Computed values

Compound, Space group, Case, Theory, Volume [Å³ per atom], expt.
ThCr2Si2-type BaNi2As2, -, -, CHGNet 0.3.0 (machine-learned potential), 20.3, -
NaTl-type LiAl, -, -, DFT (r2SCAN), 15.9, -
Zr4GeSi, "I422, No. 97", -, DFT (r2SCAN), 19.7, -
Rb2CP2, C2/m, -, rSCAN, 32.8, -
Fe8Al3, R-3m, -, r2SCAN+rVV10, 12.0, -
KMnScTe3, "Cmcm, No. 63", -, r2SCAN+rVV10, 30.7, -
YPd3Au3, "R-3, No. 148", -, DFT (r2SCAN), 17.6, -
AuGeSb, "F-43m, No. 216", "ε_[110] = +1%, uniaxial", MS2, 22.8, -
C4H6FKN2O6S, "P-1, No. 2", -, r2SCAN+rVV10, 10.1, volume 10.62 Å³/atom (diffraction)
Al2Ga4PAs5, "Pmm2, No. 25", -, DFT (r2SCAN), 22.4, -
TiSi, "P4/mmm, No. 123", -, SG4, 14.1, -
TaNb2W2Mo, "Amm2, No. 38", -, DFT (PBEsol), 16.4, -
Sc5CS4, "I4/mmm, No. 139", -, DFT (r2SCAN), 16.9, -
In2Al2PSbAs2, "Cmm2, No. 35", -, rSCAN, 26.3, -
Co(IO3)2·4H2O, "P21/c, No. 14", -, r2SCAN+rVV10, 10.3, volume 10.94 Å³/atom (diffraction)
Cd5Zn(OH)S5Cl, "Pm, No. 6", -, HSE06+D3, 21.5, -
Ti2TaNbCu8, "C2/m, No. 12", -, HISS, 13.3, -
TiAu12, "Im-3, No. 204", -, DFT (r2SCAN), 17.8, -
U2RuC2, I4/mmm, -, DFT (LDA), 14.0, -
Ag4Cd5Al, "P4/mmm, No. 123", -, DFT (r2SCAN), 18.9, -
V3GaC, "Cmcm, No. 63", -, SevenNet-l3i5 (machine-learned potential), 12.1, -
HfSnO4, "P-421m, No. 113", -, hybrid DFT (HSE06), 12.3, -
RbK3Na2I6, C2/m, -, r2SCAN+rVV10, 40.5, -
EuTiCr3As5, "R3m, No. 160", -, DFT (r2SCAN), 18.8, -